DFT results

r2SCAN+rVV10 predicts that Ag3AlP2 [P21] has a net magnetic moment μ of 0.00 μB/atom. DFT-LDA gives U2Pt2In [P4/mbm] (remark: not the ground state) a net magnetic moment μ of 0.59 μB/atom. r²SCAN gives TlIn3Al8P12 [P1] a net magnetic moment μ of 0.00 μB/atom. r2SCAN+rVV10 predicts that Tl3PbZrSe4I [P41] has a net magnetic moment μ of 0.00 μB/atom. r2SCAN+rVV10 predicts that SrAg2AuBr8 [P2/m] has a net magnetic moment μ of 0.08 μB/atom. r²SCAN predicts that Ta6Cr3Fe3C2 [Imm2] has a net magnetic moment μ of 0.43 μB/atom. r²SCAN gives FeCo3 [Imma] a net magnetic moment μ of 2.14 μB/atom. r2SCAN+rVV10 gives Ge2Te3 [C2/m] a net magnetic moment μ of 0.00 μB/atom. r²SCAN gives La2Ni16Ga [R3m] a net magnetic moment μ of 0.36 μB/atom. r2SCAN+rVV10 predicts that Au2NpBr6 [C2/c] has a net magnetic moment μ of 0.33 μB/atom. r2SCAN+U predicts that NaCo(CO3)(PO4) [P21] has a net magnetic moment μ of 0.00 μB/atom. r2SCAN+U+rVV10 predicts that NaCu2ZrCl8 [P-1] has a net magnetic moment μ of 0.08 μB/atom. r²SCAN gives CaPtO2 [P4/mbm] a net magnetic moment μ of 0.00 μB/atom. GGA-PBEsol predicts that LaCo9Si4 [I4/mcm] (remark: the magnetic order is undecided) has a net magnetic moment μ of 0.22 μB/atom. r2SCAN+rVV10 gives HgNpO2(TeO3)2 [C2/m] a net magnetic moment μ of 0.00 μB/atom. GGA-PBEsol gives Li4B3C5 [Pmm2] a net magnetic moment μ of 0.00 μB/atom. r2SCAN+U predicts that Sr3Ti5O12 [Ia-3d] (remark: the magnetic order is undecided) has a net magnetic moment μ of 0.00 μB/atom. r2SCAN+U predicts that YNiCoO4 [P21/c] has a net magnetic moment μ of 0.00 μB/atom. r2SCAN+U predicts that Li5V7O12 [P1] has a net magnetic moment μ of 0.00 μB/atom. GGA-PBEsol predicts that FePtGa2 [P4/mmm] has a net magnetic moment μ of 0.11 μB/atom. r2SCAN+rVV10 gives MnFe2ZnN [P4/mmm] (+2% biaxial strain in the (110) plane, other dimensions held) a net magnetic moment μ of 1.64 μB/atom. r2SCAN+U predicts that ilmenite-type MgMnO3 has a net magnetic moment μ of 0.60 μB/atom. r²SCAN predicts that Li3Y2PuSe6 [C2/m] has a net magnetic moment μ of 0.00 μB/atom. r2SCAN+rVV10 predicts that Cs3Ce2AcTe6 [C2/m] has a net magnetic moment μ of 0.00 μB/atom. r2SCAN+rVV10 predicts that YbPdBi [F-43m] has a net magnetic moment μ of 0.00 μB/atom. MS1 gives NaNdO2 [R-3m] (at 9 GPa) a net magnetic moment μ of 0.75 μB/atom. PBEsol+SOC gives Fe2CoPd [Cmmm] a net magnetic moment μ of 1.82 μB/atom. r²SCAN gives AgIrS2 [R3m] a net magnetic moment μ of 0.00 μB/atom. AM05 gives MnZn12 [Im-3] (on the lattice of MnAl12) a net magnetic moment μ of 0.22 μB/atom. PBEsol+SOC predicts that GdPdGe [P-62m] has a net magnetic moment μ of 2.35 μB/atom. r²SCAN predicts that LaMnSi2 [Cmcm] has a net magnetic moment μ of 0.00 μB/atom. Experiment gives LaMnSi2 (Cmcm) a saturation moment per atom of 0.45 μB (powder, 4.2 K, magnetisation extrapolated to infinite field). r2SCAN50 gives MoPF6 [R-3] a net magnetic moment μ of 0.38 μB/atom.